Simulation summary

DFT (PBEsol) predicts that BaCaTe3Zn (space group #63) ([001], [100] shear strain component = +2.25%) has a minimum optical phonon frequency ω_min at the Γ point (imaginary modes negative) of 25.57 cm-1, a mean electronic dielectric constant ε∞ of 7.662 and a direction-averaged n(0) of 2.768. DFT (PBEsol) gives BaCoLaSe4 (space group #107) a minimum optical phonon frequency ω_min at the Γ point (imaginary modes negative) of 46.91 cm-1. HSE06 hybrid DFT gives BiCo4In4Sb3 (space group #215) ([110] axis strained uniaxially by +2%) a minimum optical phonon frequency ω_min at the Γ point (imaginary modes negative) of 58.93 cm-1. r2SCAN meta-GGA predicts that MgHg4SeTe4 (space group R3m) has a minimum optical phonon frequency ω_min at the Γ point (imaginary modes negative) of 16.29 cm-1. r2SCAN meta-GGA predicts that AsB2P (space group #115) has a minimum optical phonon frequency ω_min at the Γ point (imaginary modes negative) of 261.2 cm-1, a lattice thermal conductivity (κxx + κyy + κzz)/3 at 300 K of 419.8 W m-1 K-1, an in-plane (⊥ c) lattice thermal conductivity at 300 K of 451.0 W m-1 K-1, a c-axis phonon thermal conductivity κph at T = 300 K of 357.3 W m-1 K-1 and an orientation-averaged phonon thermal conductivity at 300 K for isotopically pure material of 448.5 W m-1 K-1. DFT (PBEsol) predicts that BaS4W (space group #141) has a minimum optical phonon frequency ω_min at the Γ point (imaginary modes negative) of -35.02 cm-1, a mean electronic dielectric constant ε∞ of 4.940 and a direction-averaged n(0) of 2.223. AM05 predicts that chalcopyrite N2SnZn has a minimum optical phonon frequency ω_min at the Γ point (imaginary modes negative) of 141.0 cm-1. r2SCAN meta-GGA gives half-Heusler CoSbTi (space group #216) a minimum optical phonon frequency ω_min at the Γ point (imaginary modes negative) of 237.0 cm-1, a lattice thermal conductivity (κxx + κyy + κzz)/3 at 300 K of 24.72 W m-1 K-1 and an orientation-averaged phonon thermal conductivity at 300 K for isotopically pure material of 25.40 W m-1 K-1. Experiment gives it a thermal conductivity of 19 W/(m K) (polycrystal, 295 K).